Computed values

With r2SCAN+rVV10, we obtain for Pr4CoBr5 in C2/m a V/N of 31.6 Å^3/atom.

Calculations on PtAgC in #156 with DFT-r2SCAN yield a V/N of 15.2 Å^3/atom.

Calculations on Sr4Zn3Ga in Pm with DFT-r2SCAN yield a V/N of 31.3 Å^3/atom.

With DFT-HSE06, we obtain for AuSnSb in #216 a V/N of 25.9 Å^3/atom.

Calculations on ordered Ge2ZnO2Br1.5Cl0.5 in #1 (at 8 GPa) with r2SCAN+rVV10 yield a V/N of 15.8 Å^3/atom.

Calculations on Mo4Si in #115 with DFT-r2SCAN yield a V/N of 14.8 Å^3/atom.

With SevenNet-l3i5 (machine-learned potential), we obtain for AgAlSTe in Cc (P1 order with 67% unlike pairs) a V/N of 26.2 Å^3/atom.

Calculations on Pd3PtCu4 in #229 with DFT-PBEsol yield a V/N of 13.0 Å^3/atom.

With DFT-r2SCAN, we obtain for ScHfFeCu in P4mm a V/N of 16.4 Å^3/atom.

With r2SCAN+rVV10, we obtain for TaTe5 in #63 a V/N of 31.5 Å^3/atom.

Calculations on ordered Hf0.5Ti0.5In0.5Al0.25Ga0.25 in #25 (2 + 2 superlattice) with DFT-r2SCAN yield a V/N of 18.6 Å^3/atom.

With DFT-r2SCAN, we obtain for CaSiF6 in #148 (-2% uniaxial strain along [0001]) (remark: doubtful: the pseudopotential, basis or grid may have caused an error) a V/N of 13.3 Å^3/atom.

With DFT-r2SCAN, we obtain for Ti3MnCo4 in #166 a V/N of 12.9 Å^3/atom.

Calculations on Hf2TiSe4Te2 in #12 with HSE06+D3(BJ) yield a V/N of 24.3 Å^3/atom.

With rVV10, we obtain for AlSnTe3 in #162 a V/N of 33.3 Å^3/atom.

Calculations on Ta2Te4O13 in #2 with DFT-r2SCAN yield a V/N of 14.6 Å^3/atom.

Calculations on PtNO2F6 in #65 (at 1.5 GPa) with r2SCAN+D3(BJ) yield a V/N of 12.0 Å^3/atom.

Calculations on BiSBr in #62 with r2SCAN+rVV10 yield a V/N of 29.1 Å^3/atom. In the lab, BiSBr (Pnma) shows a volume of 26.00 Å³/atom (diffraction).

Calculations on Co2Ni4B in #13 with DFT-r2SCAN yield a V/N of 9.9 Å^3/atom.

With r2SCAN0, we obtain for pseudowollastonite-type SrSiO3 a V/N of 14.7 Å^3/atom. Experimentally, SrSiO3 (C2/c) has a volume of 14.87 Å³/atom (293 K, diffraction).

With PET-MAD-S 1.6 (machine-learned potential), we obtain for rhombohedral BiAlO3 in #161 (-2.4% uniaxial strain along [11-20]) a V/N of 11.0 Å^3/atom.

With DFT-PBEsol, we obtain for Ta2MnPd9 in #139 (-2.4% uniaxial strain along [100]) (remark: not the ground state) a V/N of 14.6 Å^3/atom.

Calculations on La3Pd2Ga2 in #57 with DFT-r2SCAN yield a V/N of 24.1 Å^3/atom.

With DFT-r2SCAN, we obtain for Ce2Ru2In3 in #62 a V/N of 22.4 Å^3/atom.